First-principles data

compound; space group; system; theory; mean atomic volume [Å³/atom]; experiment
Co4NiCu5; P3m1; -; MACE-MPA-0 (machine-learned potential); 11.4; -
zinc-blende indium monoantimonide; -; -; DFT (PBEsol); 34.3; volume = 34.12 Å³/atom (diffraction)
ZnLuNO; Pmma; -; r2SCAN-L; 13.5; -
sodium hexafluorocobaltate; P21/c; -; r2SCAN+U; 12.2; -
Mg2Si; Fm-3m; -; PET-MAD (a learned potential that was trained on r2SCAN), at its own relaxed structure and not DFT's; 21.1; volume = 21.34 Å³/atom (diffraction)
Cs2Li2SiO4; P-1; -; DFT (r2SCAN); 16.0; -
Ti4VGe3; I4/mcm; uniaxially strained by -1.2% along [110]; PET-OMAD-S (machine-learned potential); 14.9; -
MgCoIrSn; F-43m; -; DFT (LDA); 14.3; -